| Compound | Symmetry | System | Theory | Remark | Result | experimental value |
|---|---|---|---|---|---|---|
| Cr2LiF6 | Pc | - | r2SCAN+U | - | effective density of valence states at 300 K 2.3e+21 per cm³; distance to the next valence band of its spin 0.00 eV | - |
| MoTlCsCl6 | P312 | - | r2SCAN+U+rVV10 | - | electrons per atom (filled shells, Cl 3p) 5.4; band centre from the valence band top (filled shells, Cl 3p) -2.40 eV | - |
| NH4BPO4F | P213 | (210) surface, ending in half a plane of F over HB2O | DFT-r2SCAN | - | calculated gap at face 5.60 eV | - |
| SrLa4Se5 | C2/m | - | r2SCAN+rVV10 | - | plasma frequency 3.61 eV; rms Fermi velocity 5.34 ×10⁵ m/s; resistivity times mean free path 21.0 ×10⁻¹⁶ Ω m²; lowest plasma frequency 2.89 eV; highest plasma frequency 4.18 eV; resistivity times mean free path along best axis 17.0 ×10⁻¹⁶ Ω m² | - |
| PdGeS3 | C2/m | S interstitial, in the growth that favours it most | r2SCAN+rVV10 with HSE06 band edges | further charges may be stable | formation energy with Fermi level at valence band top (charge +2) 1.23 eV; formation energy with Fermi level at valence band top (charge +1) 1.59 eV; formation energy with Fermi level at valence band top (charge 0) 1.86 eV; formation energy with Fermi level at valence band top (charge -1) 4.50 eV; formation energy with Fermi level at valence band top (charge -2) 6.05 eV | - |
| Ge2S5 | P-1 | - | r2SCAN+rVV10 | - | bulk modulus 12 GPa | - |
| SnCe3Na3S8 | R-3m | - | r2SCAN+rVV10 | - | states at the Fermi level per eV per atom of its element (Ce 5d) 0.094; states at the Fermi level per eV per atom of its element (Ce 4f) 2.99; states at the Fermi level per eV per atom of its element (Sn 5s) 0.22; states at the Fermi level per eV per atom of its element (Sn 5p) 0.009; states at the Fermi level per eV per atom of its element (S 3p) 0.028 | - |
| Al2TeSe2 | I41md | Te on Al's site, in the growth that favours it most | r2SCAN+rVV10 with HSE06 band edges | further charges may be stable | formation energy with Fermi level at valence band top (charge -3) 7.25 eV | - |
| CeRb2Sb2O6 | C2/m | - | r2SCAN + spin-orbit coupling | - | valence spin splitting 0.00 meV; valence spin splitting coefficient α 0.00 eV Å; conduction spin splitting 0.00 meV; conduction spin splitting coefficient α 0.00 eV Å | - |
| InAgS2 | Pna2_1 | Ag-site vacancy, in the growth that favours it most | r2SCAN with HSE06 band edges | - | formation energy with Fermi level in mid gap 0.62 eV | - |
| PbSb2O6 | P-31m | -0.75% uniaxial strain along [1-100] | DFT-PBEsol | - | volume 15 Å³/atom | unstrained PbSb2O6 (P-31m): volume 14.49 Å³/atom (diffraction) |
| ZnBeTe2 | Pmc21 | - | r2SCAN+rVV10 | - | rms displacement along one axis at 0 K (Zn) 0.048 Å; rms displacement along one axis at 0 K (Be) 0.071 Å; rms displacement along one axis at 0 K (Te) 0.038 Å | - |
| AlTi2C MAX phase | - | - | r2SCAN+D4 | - | energy of formation -0.8 eV/atom | - |
| MnAgCl4 | C2/c | - | r2SCAN+U+rVV10 | - | field gradient Vzz (Ag) -3.58 ×10²¹ V/m²; field gradient's asymmetry (Ag) 0.58; field gradient Vzz (Mn) 1.76 ×10²¹ V/m²; field gradient's asymmetry (Mn) 0.65; quadrupole coupling size (Mn) 14.0 MHz; highest NQR line (Mn) 3.94 MHz | - |
| BiSn2InAu4 | I4/mmm | - | DFT-r2SCAN | - | colour CIELAB (L*) 93; colour CIELAB (a*) 1; colour CIELAB (b*) -1; colour CIELAB (C*) 2 | - |
| SnAg2SrSi | I4mm | - | DFT-r2SCAN | - | permittivity at 633 nm (ε1) 3.5; permittivity at 633 nm (ε2) 8.6 | - |
| Zn17ZrSc | R3m | - | DFT-r2SCAN | - | plasma frequency 3.87 eV; rms Fermi velocity 6.42 ×10⁵ m/s; resistivity times mean free path 22.1 ×10⁻¹⁶ Ω m²; lowest plasma frequency 3.81 eV; highest plasma frequency 4.00 eV; resistivity times mean free path along best axis 21.8 ×10⁻¹⁶ Ω m² | - |
| CdCl2-type NiCl2 | R-3m | - | rVV10 | - | energy of formation -0.8 eV/atom | formation enthalpy -75.5 kcal/mol (298 K) |
| BiNi2Mn | P6_3/mmc | - | r2SCAN+rVV10 | - | net moment 1.2 μB/atom | - |
| Sn2HgCdCu4Te8 | Amm2 | - | SOGGA | - | volume 29 Å³/atom | - |
| Pu2NaCl8 | P-1 | - | r2SCAN+U | - | energy above hull 25 meV/atom; density 4.15 g/cm³ | - |
| Sm2NiSnO6 | P21/c | - | r2SCAN+U | - | nearest neighbours (Sn–O) 2.06 Å; nearest neighbours (Ni–O) 2.09 Å; nearest neighbours (Sm–O) 2.30 Å | - |
| CuErS2 | Pnma | Cu interstitial, in the growth that favours it most | r2SCAN with HSE06 band edges | further charges may be stable | formation energy with Fermi level at valence band top (charge +1) -0.64 eV | - |
| RbLiF2 | C2/c | - | DFT-r2SCAN | - | mean on site force constant (Rb) 41 N/m; mean on site force constant (Li) 103 N/m; mean on site force constant (F) 71 N/m | - |
| Cr4CdAgSe8 | F-43m | - | DFT-r2SCAN | - | states at the Fermi level per eV per atom of its element (Ag 4d) 0.28; states at the Fermi level per eV per atom of its element (Cd 4d) 0.021; states at the Fermi level per eV per atom of its element (Cr 3d) 0.21; states at the Fermi level per eV per atom of its element (Se 4p) 0.45 | - |
| SnCuEr3S7 | P6_3 | vanadium-on-Sn substitution, in the growth that favours it most | r2SCAN with HSE06 band edges | - | formation energy with Fermi level at valence band top (charge +1) 0.35 eV; formation energy with Fermi level at valence band top (charge 0) 1.22 eV; formation energy with Fermi level at valence band top (charge -1) 2.44 eV; formation energy with Fermi level at valence band top (charge -2) 4.99 eV; formation energy with Fermi level at valence band top (charge -3) 6.97 eV | - |
| LaSrPS | R3m | - | r2SCAN+SOC | - | volume 28 Å³/atom | - |
| Zn2SrF6 | P-31m | - | DD-RSH-CAM | - | calculated smallest direct gap 11.93 eV | - |
| Pd2ZrHf | Pmc2_1 | - | DFT-r2SCAN | - | states at Fermi level with spin-orbit coupling 0.71 per eV per atom | - |
| HfSb | Cmcm | (010) face | the study of adsorption in HSE06 (starting from r2SCAN's structures) | - | adsorption energy of H by HSE06 -1.18 eV | - |
| GdTiO3 | Pnma | (001) surface, 10.7 Å film | DFT-PBEsol | - | net moment 1.4 μB/atom | - |
| Mg2B25 | P-4n2 | (001) face, outermost layer 2 B, subsurface 10 B | DFT-r2SCAN | - | work function 5.0 eV | - |